First-principles data

compound & space group & case & measured & theory & remark & result \\
\hline
Sr$_2$Mg$_4$InGe$_3$ & P$\bar{4}$m2, no. 115 & - & - & HLE17 & - & density of states within about 0.4 eV of the Fermi level 0.259 states/eV per atom \\
SrSi$_6$ & Cmcm, no. 63 & point defect Al$_{Si}$ (site 2 of 3), substitution level 1/36 & - & r²SCAN+rVV10 & - & density of states within about 0.4 eV of the Fermi level 0.256 states/eV per atom \\
BaHgGe & P6$_3$/mmc, no. 194 & - & - & PBEsol+D3(BJ) & - & density of states within about 0.4 eV of the Fermi level 0.344 states/eV per atom \\
PtPd$_6$Cu & P4/mmm, no. 123 & - & - & HSE12 & - & density of states within about 0.4 eV of the Fermi level 0.898 states/eV per atom \\
Pd5Au2Ag & Pbam & neutral Pd vacancy (site 2 of 3), 32-atom cell & - & DFT (PBEsol) & - & density of states within about 0.4 eV of the Fermi level 1.113 states/eV per atom \\
Ir$_4$Rh & I4/m, no. 87 & - & - & DFT (PBEsol) & - & density of states within about 0.4 eV of the Fermi level 1.015 states/eV per atom \\
Sc$_6$Bi$_2$PS$_3$ & C2/m, no. 12 & - & - & DFT-LDA & - & density of states within about 0.4 eV of the Fermi level 0.425 states/eV per atom \\
VSb & P6/mmm & - & - & LAK & - & density of states within about 0.4 eV of the Fermi level 0.726 states/eV per atom \\
Co$_2$Pt$_2$Ni$_3$Al$_7$ & P4/mmm, no. 123 & (001)-plane biaxial strain: +2%, cell clamped out of plane & - & HSE06 hybrid DFT & - & density of states within about 0.4 eV of the Fermi level 0.292 states/eV per atom; energy relative to the unstrained cell 11.66 meV/atom; mean in-plane stress, positive in tension 7.202 GPa \\
MoPb2 & I4/mcm & - & - & r²SCAN+SOC & - & density of states within about 0.4 eV of the Fermi level 0.565 states/eV per atom \\
CrAu4 & C2/m & +4.5% biaxial strain in the (001) plane & unstrained CrAu4 (Au4X structure, I4/m): ordered moment = 3.2 μB (for Cr, literature magnetic measurement) & vdW-DF-C09 & - & density of states within about 0.4 eV of the Fermi level 0.472 states/eV per atom; largest spin moment on one atom 3.602 μB \\
Ga$_6$AlP$_3$Bi$_4$ & R3m, no. 160 & - & - & r2SCAN meta-GGA & - & density of states within about 0.4 eV of the Fermi level 0.084 states/eV per atom \\
Cu$_2$SnTe$_3$ & Cm, no. 8 & point defect Pb$_{Sn}$, substitution level 1/5 & - & r2SCAN meta-GGA & - & density of states within about 0.4 eV of the Fermi level 0.242 states/eV per atom \\
Nb5WC2N4 & Imm2 & neutral Nb vacancy (site 3 of 3), 24-atom cell & - & BEEF-vdW & - & density of states within about 0.4 eV of the Fermi level 0.383 states/eV per atom \\
K2IrBr6 & Fm-3m & neutral K interstitial, 36-atom cell & - & HSE06 hybrid DFT & - & density of states within about 0.4 eV of the Fermi level 0.578 states/eV per atom \\
Fe$_3$AuO & Cmcm, no. 63 & point defect N$_{O}$, substitution level 1/6 & - & DFT (PBEsol) & - & density of states within about 0.4 eV of the Fermi level 0.757 states/eV per atom; spin polarisation near the Fermi level -46.39 %; net spin moment of the cell 49.45 μB; largest spin moment on one atom 2.796 μB \\
WCdAl$_2$ & I4/mmm, no. 139 & - & - & optB88-vdW & - & density of states within about 0.4 eV of the Fermi level 0.203 states/eV per atom \\
Hf$_3$P & Cmcm, no. 63 & - & - & r²SCAN+SOC & - & density of states within about 0.4 eV of the Fermi level 0.586 states/eV per atom \\
FeCoPd$_4$Ni$_{10}$ & C2/m, no. 12 & -1% strain applied along the [010] axis & - & BEEF-vdW & - & density of states within about 0.4 eV of the Fermi level 1.218 states/eV per atom; spin polarisation near the Fermi level -57.45 %; largest spin moment on one atom 2.739 μB \\
TlAuSe & C2/m & Cl substituting for Se, 1 in 12 & - & DFT (PBEsol) & doubtful: the average over energy may be far from the value at the Fermi level itself, and can even change the other way & density of states within about 0.4 eV of the Fermi level 0.113 states/eV per atom \\
YIn$_7$ & Fm$\bar{3}$m, no. 225 & neutral point defect In$_{Y}$, cell size N$_{atoms}$ = 32 & - & HSE06 hybrid DFT & - & density of states within about 0.4 eV of the Fermi level 0.435 states/eV per atom \\
FeCuSn & Cmcm & - & - & HSEsol & - & density of states within about 0.4 eV of the Fermi level 0.245 states/eV per atom; largest spin moment on one atom 2.879 μB \\
Ti3Se4 & P63/m & N substituting for Se (6-fold site), 1 in 16 & - & BEEF-vdW & doubtful: the average over energy may be far from the value at the Fermi level itself, and can even change the other way & density of states within about 0.4 eV of the Fermi level 0.632 states/eV per atom \\
Nb3Se4 & P63/m & - & - & optB88-vdW & - & density of states within about 0.4 eV of the Fermi level 0.470 states/eV per atom \\
Hf6CN & P-31c & neutral H interstitial, 32-atom cell & - & optB88-vdW & - & density of states within about 0.4 eV of the Fermi level 0.695 states/eV per atom \\
Zr$_3$Rh$_2$PdAl$_3$ & P31m, no. 157 & point defect Mn$_{Rh}$, substitution level 1/6 & - & HSE06 hybrid DFT & - & density of states within about 0.4 eV of the Fermi level 0.385 states/eV per atom \\
1T-NbS$_2$ & - & - & - & rVV10 & - & density of states within about 0.4 eV of the Fermi level 0.554 states/eV per atom \\
TiCo2Al3 & P4/mmm & - & - & DFT (PBEsol) & - & density of states within about 0.4 eV of the Fermi level 0.609 states/eV per atom \\
Ta$_2$CrRu & Fm$\bar{3}$m, no. 225 & - & - & MS-PBEl & - & density of states within about 0.4 eV of the Fermi level 0.338 states/eV per atom \\
CeCuHf$_2$N$_4$ & Cmcm, no. 63 & - & - & r2SCAN meta-GGA & - & density of states within about 0.4 eV of the Fermi level 0.313 states/eV per atom; spin polarisation near the Fermi level 74.58 %; largest spin moment on one atom 0.621 μB \\
ordered NiPdGe$_{0.5}$Si$_{0.5}$ & P4mm, no. 99 & 1/1 superlattice & - & WC & - & density of states within about 0.4 eV of the Fermi level 0.475 states/eV per atom \\
CaHf2Ni9 & C2/m & - & - & HSE12 & doubtful: the run may have ended in a false, metastable or unconverged electronic or spin state & density of states within about 0.4 eV of the Fermi level 0.353 states/eV per atom; spin polarisation near the Fermi level -1.51 %; largest spin moment on one atom 0.904 μB \\